Compound; Space group; System; Theory; Remark; Result; experiment
KNi2Se2; I4/mmm; -; HSE06; doubtful: it relaxed to a cell whose proportions differ from the given one's by over 8%; atomic volume 21 A^3/atom; volume 20.49 Å³/atom (diffraction)
Rh3Cd2Sb; P-3m1; -; SevenNet-l3i5 (machine-learned potential); -; lowest ω_opt(Γ) (< 0 if imaginary) 56.20 cm⁻¹; -
Ga2GeO4F2; Pnma; -; r²SCAN; -; "average phonon frequency of the Ga atoms 249 cm⁻¹; average phonon frequency of the Ge atoms 308 cm⁻¹; average phonon frequency of the O atoms 510 cm⁻¹; average phonon frequency of the F atoms 325 cm⁻¹"; -
La6NSe3S2(010); C2/m; 12.3 Å thick film; HSE06; doubtful: it includes the strain energy of another functional's geometry; surface energy per unit area 0.9 J/m^2; -
BaSb8; P-1; (001) surface; r²SCAN; -; surface energy per unit area 0.4 J/m^2; -
CuRe2(NH3)4O8; P-1; -; r2SCAN+rVV10; -; CBM effective mass 5.10 m_e; -
CrNi15Ge4; P4/mmm; -; r²SCAN; -; "number of electrons in occupied 3d states per Cr atom 5.1; occupied Cr 3d band centre relative to EF -2.56 eV; number of electrons in occupied 3d states per Ni atom 8.9; occupied Ni 3d band centre relative to EF -2.04 eV; number of electrons in occupied 4s states per Ge atom 1.5; occupied Ge 4s band centre relative to EF -9.87 eV"; -
BaSrCoF6; P-31c; -; r2SCAN+U shifted to the HSE06 gap; -; "long-wavelength refractive index 1.45; optical permittivity ε_opt 2.11; refractive index at 589 nm 1.46; Δn (long-wavelength limit) 0.016; birefringence at 589 nm 0.016; Abbe number 83"; -
TaNbO4; Cmmm; -; r²SCAN; -; compression modulus 261 GPa; -
Hf4AgAu; P4/mmm; -; r²SCAN; -; calculated bandgap energy 0.0 eV; -
wolframite-type FeVO4; -; -; r2SCAN+U; -; "energy above the convex hull 31 meV per atom; theoretical density 4.76 g/cm^3"; FeVO4 (P-1): density 3.68 g/cm³
trigonal NiTe2 (0001)/bcc W (110), fit 2; -; -; r2SCAN+rVV10; -; "ideal work of separation 2.36 J/m^2; d_min (film–substrate) 2.68 Å; V_CPD -0.276 eV"; -
CuV2O6; P-1; +1% axial strain in the [001] direction; SCAN+rVV10; -; maximum spin magnetic moment on a single atom 0.684 Bohr magnetons; unstrained CuV2O6 (triclinic, P-1): ordered moment 0.7 μB (for Cu, 0 K, powder neutron diffraction with NMR extrapolation)
ScIrGa3; Pm-3m; -; r²SCAN; -; N(EF) 0.37 per eV per atom; -
Sc5Sb4S; I4/mmm; -; HSEsol; -; D(E) averaged from about 0.2 eV below to about 0.2 eV above EF 0.202 states/eV per atom; -
SrCa2Se3; P-3m1; V_Se, Wyck. 1b, frac. coords. 0 0 0.5; r2SCAN+rVV10 with HSE06 band edges; further charges may be stable; "number of unpaired electrons in the +2 charge state 0.00; number of unpaired electrons in the +1 charge state 1; number of unpaired electrons in the 0 charge state 0.00"; -
AgCl; R3m; S_Cl (site 2 of 4), on 1 of 16 sublattice sites; SevenNet-l3i5 (machine-learned potential); -; substitution energy 1.7 eV; -
Ti4MoC4; I4/m; dilute Ta solute; r²SCAN; -; "solution energy of Ta -1.18 eV; Ta dissolution enthalpy under solute-saturated conditions 0.10 eV; Ta solute misfit volume ΔV 1.4 Å³"; -
CsRbCu2S2; P21/m; -; r2SCAN+rVV10; -; "energy above the convex hull 1 meV per atom; cohesive energy (E_coh) 3.54 eV/atom; theoretical density 3.68 g/cm^3"; -
AuSbF6; Fm-3m; -; r²SCAN; -; "NN Sb–F separation 1.90 Å; NN Au–F separation 2.46 Å"; -
CdAl2Te2Se2; P1; -; r2SCAN+rVV10; -; "energy above the convex hull 18 meV per atom; cohesive energy (E_coh) 3.49 eV/atom; theoretical density 4.75 g/cm^3; energy of formation including the spin-orbit interaction -0.734 eV/atom"; -
Hf2TiS6; C2/m; -; r2SCAN+rVV10; -; "vibrational free energy F_vib at T = 50 K 40 meV per atom; vibrational free energy F_vib at T = 100 K 37 meV per atom; vibrational free energy F_vib at T = 200 K 22 meV per atom; vibrational free energy F_vib at T = 298 K -3 meV per atom; vibrational free energy F_vib at T = 600 K -122 meV per atom; vibrational free energy F_vib at T = 1000 K -337 meV per atom"; -
HfZrO4; Pc; F_O–V_Zr center, chemically ordered alloy; HSE06; "F_O–v_Zr(+1) can rearrange into a lower defect; the host may rearrange around F_O–v_Zr(+1); F_O–v_Zr can rearrange into a lower defect; v_Zr(0) can rearrange into a lower defect; the host may rearrange around v_Zr(0); v_Zr can rearrange into a lower defect"; pairing energy (F_O⁺ + V_Zr⁰ -> (F_O–V_Zr)⁺, positive means attraction) 0.53 eV; -
HfGeO4; I4_1md; -; HSE06; -; calculated minimum direct band gap 3.81 eV; -
Ge3SiO8; P3221; -; r2SCANh; -; "optical permittivity ε_opt 2.69; min ω_opt(Γ) 58 cm⁻¹; highest phonon frequency at Γ with the non-analytical term correction 1108 cm⁻¹"; -
LaPdIn; P-62m; -; r2SCAN+rVV10; -; "shear modulus 24 GPa; modulus of elasticity 66 GPa"; -
Cd3HgSeTe3; R3m; -; PBEsol; -; formation energy per atom -0.3 eV/atom; -
MoPAs; Cmc2_1; -; PBEsol; without LO-TO splitting; highest-frequency Γ mode without LO–TO splitting 443 cm⁻¹; -
Ba4CuNb3O12; Im-3m; -; r²SCAN; -; "average Ba Bader charge 1.60 e; average Cu Bader charge 0.90 e; average Nb Bader charge 2.77 e; average O Bader charge -1.30 e"; -
Zn2STe; P3m1; +2.4% biaxial (11-20) strain at constant perpendicular cell length; r²SCAN; -; lowest ω_opt(Γ) (< 0 if imaginary) 30.34 cm⁻¹; -
CuMg14VO16; Pmmm; -; r2SCAN+U; -; "μ_0M_s 0.11 T; spin polarisation at the Fermi level 28 %"; -
LaAu3; Fm-3m; -; r²SCAN; -; "average volume of lanthanum atoms by Bader partitioning 19.6 Å³; average volume of gold atoms by Bader partitioning 23.3 Å³"; -